| crystal | symmetry | case | experiment | functional | remark | result |
|---|---|---|---|---|---|---|
| VTl₅O₅ | P1, no. 1 | without spin polarization | - | r2SCAN+rVV10 | - | shear modulus 11.5 GPa; Young's modulus (Y) 30.3 GPa |
| CdLi₂GeSe₄ | Pmn2₁, no. 31 | - | CdLi2GeSe4 (Pna21): band gap = 2.5 eV (powder, diffuse reflectance) | HSE | - | theoretical Eg 2.52 eV |
| Si2N2O | Cmc21 | Si vacancy | - | HSE | a lower state of v_Si(+1) may be missing; v_Si can rearrange into a lower defect | (0/1+) charge transition level above the VBM 1.24 eV; (0/1+) charge transition level below the CBM 5.36 eV |
| Zn₃AuSr₂ | Fmmm, no. 69 | - | - | r²SCAN | metallic, and in good metals electrons carry most of the heat | Pugh's ratio B/G 2.76; longitudinal wave velocity 3.23 km s⁻¹; transverse sound velocity 1.60 km s⁻¹; vm 1.79 km s⁻¹; characteristic Debye temperature Θ 182 K; κph,min 0.42 W/m·K |
| Ta₄Ra₅O₁₅ | P-3m1, no. 164 | - | - | r²SCAN | - | shear modulus 60 GPa; Young's modulus (Y) 154 GPa |
| SrPb2O2Te | P21/m | - | - | r2SCAN+rVV10 | - | electron density-of-states effective mass 2.4 m0; CB effective density of states at room temperature 9.4e+19 cm^-3; ΔE to next CB 0.30 eV; hole mass 0.74 m0; valence-band density-of-states effective mass 2.0 m0; effective density of states for holes at room temperature 7.2e+19 cm^-3 |
| C₁₀H₁₅N₃O₄ | Pc, no. 7 | - | - | r2SCAN+rVV10 | - | E_form -0.28 eV per atom |
| Ca₅Sr₃Te₈ | R-3m, no. 166 | - | - | r2SCAN+rVV10 and r2SCAN | - | strongest IR peak position 159 cm-1; IR intensity of the most intense mode 1049 km/mol; total IR intensity 3613 km/mol; highest LO frequency of the IR-active modes 219 cm-1 |
| Y2HfN3 | Immm | - | - | PBEsol+SOC | - | superconducting critical temperature Tc at μ* = 0.10 0.92 K; superconducting critical temperature Tc at μ* = 0.16 0.00 K |
| PuY₃Li₃Se₈ | R-3m, no. 166 | - | - | r2SCAN+rVV10 | - | E_form -1.86 eV per atom |
| SnCa₂SbN | P4/mmm, no. 123 | - | - | r²SCAN | - | Ca 3d projected DOS at the Fermi level (states/eV per Ca atom) 0.095; Sn 5s projected DOS at the Fermi level (states/eV per Sn atom) 0.065; Sn 5p projected DOS at the Fermi level (states/eV per Sn atom) 0.41; Sb 5s projected DOS at the Fermi level (states/eV per Sb atom) 0.050; Sb 5p projected DOS at the Fermi level (states/eV per Sb atom) 0.081; N 2p projected DOS at the Fermi level (states/eV per N atom) 0.21 |
| RuY₂Ge | Amm2, no. 38 | 99Ru Mössbauer spectrum | - | r²SCAN | - | δIS (Ru, rel. to Ru metal) -0.19 mm/s; Mössbauer quadrupole coupling of ruthenium -0.60 mm/s; electric field gradient (EFG) Vzz at ruthenium nuclei -7.71 ×10²¹ V/m²; electric field gradient asymmetry η at the ruthenium nucleus 0.64 |
| MnP-type RhGe | - | - | - | r²SCAN | - | absorptive part of the interband relative permittivity at 3 eV 14; absorptive part of the interband relative permittivity at 5 eV 12 |
| C₈H₁₀O₄ | P2₁/c, no. 14 | - | volume = 9.38 Å³/atom (293 K, diffraction) | r2SCAN+rVV10 | - | V/N 8.5 Å³/atom |
| CsGeBr₂F | Cm, no. 8 | - | - | HSE | - | theoretical Eg 2.60 eV |
| PbSnSrTe₃ | Imm2, no. 44 | at the lattice parameters of CaSnPbTe₃ | - | r²SCAN | without LO-TO splitting | ω_max(Γ) 161 cm-1 |
| V₂BiYO₈ | I-4m2, no. 119 | - | Bi0.5Y0.5VO4 (alloy, I41/amd): band gap = 2.7 eV (diffuse reflectance onset) | DD-r2SCANH+SOC | - | theoretical minimum direct band gap 4.742 eV |
| Rb₃TaO₈ | I-42m, no. 121 | - | - | r²SCAN | - | energy spacing of the two uppermost valence bands 0.06 eV |
| NbNi6Si | P-6m2 | - | - | SevenNet-l3i5 (machine-learned potential) | - | C44 31.05 GPa; Poisson's ratio (Hill) 0.400; longitudinal acoustic velocity (polycrystalline average) 5.830 km s⁻¹; transverse wave speed cT in a polycrystalline solid 2.385 km s⁻¹; θD from elastic constants 355.4 K |
| Fe₂MnHf₃ | P4/mmm, no. 123 | - | - | r²SCAN | - | Néel point 723 K; mean-field ordering temperature 1160 K; min. magnon speed 18 km s⁻¹ |
| Cr₄FeF₁₂ | Immm, no. 71 | - | - | r2SCAN+U | - | theoretical Eg 0.00 eV |
| Tl2Pb2O3 | C2/c | - | - | r²SCAN | - | 6s-projected electron count per Tl site in the occupied bands 1.7; centre of gravity of the occupied Tl 6s states with respect to the top of the valence band -4.05 eV; 6p-projected electron count per Tl site in the occupied bands 0.9; centre of gravity of the occupied Tl 6p states with respect to the top of the valence band -2.55 eV; 6s-projected electron count per Pb site in the occupied bands 1.6; centre of gravity of the occupied Pb 6s states with respect to the top of the valence band -6.19 eV |
| PbAgCs₂F₆ | Fm-3m, no. 225 | - | - | r²SCAN | - | mean phonon frequency ⟨ω⟩ for Cs atoms 57 cm-1; mean phonon frequency ⟨ω⟩ for Ag atoms 126 cm-1; mean phonon frequency ⟨ω⟩ for Pb atoms 101 cm-1; mean phonon frequency ⟨ω⟩ for F atoms 171 cm-1 |
| ZnAu₄AgMg₂ | P4/mmm, no. 123 | - | - | r²SCAN | - | maximum phonon energy 33 meV |
| B₂O₃ | Cc, no. 9 | - | B2O3 (amorphous): optical gap = 7.2 eV | HSE | - | theoretical Eg 8.08 eV |
| BiOCl (001) (P4/nmm) covered by MnPt (001) (P4/mmm) | - | - | - | r2SCAN+rVV10 | - | smallest cross-interface atomic separation 2.60 Å |
| NiHfSi₃ | Cmmm, no. 65 | - | - | GGA-PBEsol | - | K0 162 GPa |
| In₂MgSc | P4/mmm, no. 123 | - | - | r²SCAN | - | CIE 1976 lightness 83; a* value -2; colour coordinate b* 5; CIELAB chroma C* 6 |
| RuNi₂YB | P4/mmm, no. 123 | - | - | r²SCAN | - | theoretical Eg 0.00 eV |
| SrCaO2 | P-3m1 | 3 + 3 superlattice | - | GGA-PBEsol | - | θD from elastic constants 521.8 K |
| Ag₂EuGeSe₄ | I222, no. 23 | - | - | r2SCAN+rVV10 | - | ΔE_hull 6 meV per atom; cohesive energy 3.71 eV per atom; theoretical density 6.38 g/cm³ |
| Sn₄RuMg | I4/mcm, no. 140 | - | - | r²SCAN | - | magnetization M 0.00 μ_B/atom |